Computed values

When Zn4Ag2Cu3 (C2/m) is calculated with DFT-r2SCAN, the elastic constant C11 is 171 GPa, the elastic constant C12 is 117 GPa, the elastic constant C13 is 82.1 GPa, the elastic constant C22 is 134 GPa, the elastic constant C23 is 117 GPa and the elastic constant C33 is 160 GPa. When C (Immm) is calculated with r2SCAN+rVV10 shifted to the HSE06 gap, the real part of the refractive index for E ∥ a at 589 nm is 2.94, the refractive index at 589 nm for light polarized along b is 3.47 and the index of refraction along c at a wavelength of 589 nm is 2.69. Experiment gives C (graphite, P63/mmc) a refractive index of 2.515 (at 413 nm, in the basal plane) and a refractive index of 1.81 (at 546 nm, along c). We ran SevenNet-0 (machine-learned potential) on InGa2AlP4 (P-4m2) and found that its V/N is 22.1 Å3/atom. When MoAmRa2O6 (Fmmm) is calculated with r2SCAN+U, the abs(m_spin) on Am (SOC) is 4.93 μ_B and the abs(m_spin) on Mo (SOC) is 0.69 μ_B. When ZrTa2C3 (Immm) is calculated with DFT-r2SCAN, the formation energy per atom is -0.81 eV/atom. We ran DFT-r2SCAN on AgF2 (R-3m) and found that its V/N is 13.4 Å3/atom. Experiment gives AgF2 (Pbca) a volume of 13.80 Å³/atom (diffraction). We ran r2SCAN+rVV10 with HSE06 band edges on F-43m ZnTe(110) on P63/m Ba4Ta2O9(0001), fit 2 and found that its valence band step from Ba4Ta2O9 to ZnTe is 1.54 eV and its conduction band step from Ba4Ta2O9 to ZnTe is -2.02 eV. When Mn3C2 (Pnma) is calculated with DFT-r2SCAN, the logarithmic volume derivative of the magnetic moment is 1.70 and the hydrostatic bulk modulus is 176 GPa. When In2BNP2 (Cm) (-1.5% uniaxial strain along [001]) is calculated with MACE-MPA-0 (machine-learned potential), the lowest ω_opt(Γ) (< 0 if imaginary) is 68.63 cm^-1. We ran r2SCAN+U on galaxite (Al2MnO4) and found that its formation energy per atom is -3.02 eV/atom. As measured, it has a formation enthalpy of -2100.4 kJ/mol (cubic, 298 K). We ran PBE0-1/3 on BiSbO3 (Pna2_1) (-3% uniaxial strain along [100]) and found that its calculated electronic band gap is 4.73 eV. We ran r2SCAN+U+rVV10 on Co2PoO3Cl2 (P2_1/m) and found that its convex hull distance ΔE_hull is 12 meV atom⁻¹, its mass per unit volume is 5.52 g cm⁻³ and its E_form (SOC) is -1.082 eV/atom. When Cu2WTe4 (I-42m) is calculated with r2SCAN+rVV10, the m* of holes parallel to the (001) plane is 0.47 mₑ and the hole eff. mass (c direction) is 3.9 mₑ. When Ga3P2Sb (Cm) (on the lattice of Ga3As2Sb) is calculated with DFT-PBEsol, the lowest ω_opt(Γ) (< 0 if imaginary) is 52.06 cm^-1. We ran DFT-r2SCAN on Cr2VSe4 (C2/m) and found that its magnetic moment is 0.00 μB per atom. We ran DFT-r2SCAN on Al4Ir2RuLa (R-3m) and found that its 5d-projected electron count per Ir site in the occupied bands is 8.2, its occupied Ir 5d band centre relative to EF is -2.83 eV, its 3p-projected electron count per Al site in the occupied bands is 2.1 and its occupied Al 3p band centre relative to EF is -3.60 eV. We ran HSE06 + spin-orbit coupling on AlWB MAB phase and found that its thermoelectric power of the undoped crystal parallel to the a axis at 300 K is -13 uV/K, its thermoelectric power of the undoped crystal parallel to the a axis at 600 K is -20 uV/K, its thermoelectric power of the undoped crystal parallel to the a axis at 900 K is -19 uV/K, its thermopower S (undoped, b direction, 300 K) is -37 uV/K, its thermopower S (undoped, b direction, 600 K) is -61 uV/K and its thermopower S (undoped, b direction, 900 K) is -75 uV/K. We ran DFT-r2SCAN on Mg6PdSb2 (P-62m) and found that its orbital-resolved DOS at EF for Pd 4d (eV⁻¹ per Pd atom) is 0.064, its orbital-resolved DOS at EF for Sb 5s (eV⁻¹ per Sb atom) is 0.018 and its orbital-resolved DOS at EF for Sb 5p (eV⁻¹ per Sb atom) is 0.64. When YRuAl5 (P4/mmm) is calculated with DFT-r2SCAN, the electric field gradient Vzz at Y is -2.36 ×10²¹ V/m² and the EFG asymmetry (Y) is 0.00. When C2H8Cl2N4NiS2 (Cc) is calculated with r2SCAN+rVV10, the N–H nearest-neighbor distance is 1.01 Å, the C–N nearest-neighbor distance is 1.32 Å, the C–S nearest-neighbor distance is 1.72 Å and the Ni–Cl nearest-neighbor distance is 2.24 Å. We ran DFT-r2SCAN on Ti3CoCu2S8 (R-3m) and found that its ωp is 1.72 eV, its RMS Fermi velocity is 2.43 ×10⁵ m/s, its product of resistivity and mean free path is 42.4 ×10⁻¹⁶ Ω m², its minimum plasma frequency is 1.48 eV, its plasma frequency along the direction where it is highest is 2.13 eV and its product of bulk resistivity and mean free path (ρ0λ) along the optimal axis is 29.4 ×10⁻¹⁶ Ω m². We ran DFT-r2SCAN on ordered MgIn0.25Ga0.75 (P4/mmm) and found that its λ at the reflectance dip is 530 nm and its R at the reflectance dip is 32 %. We ran PET-OMAD-S (machine-learned potential) on Sn-site As (As_{Sn}) in SnNbTi2 (Fm-3m) (1 in 8) and found that its substitutional energy is -0.22 eV. We ran DFT-HSE06 on Mo2NbO6 (P4_2/mnm) and found that its calculated electronic band gap is 0.67 eV.